Simulation summary

compound	case	method	remark	highest optical phonon frequency at Γ [cm-1]	measured
zinc-blende beryllium telluride	at p = 2 GPa	PET-OMAD-S (machine-learned potential)	without LO-TO splitting	490	BeTe (F-43m): highest zone-centre phonon 461 cm⁻¹ (film, Raman scattering)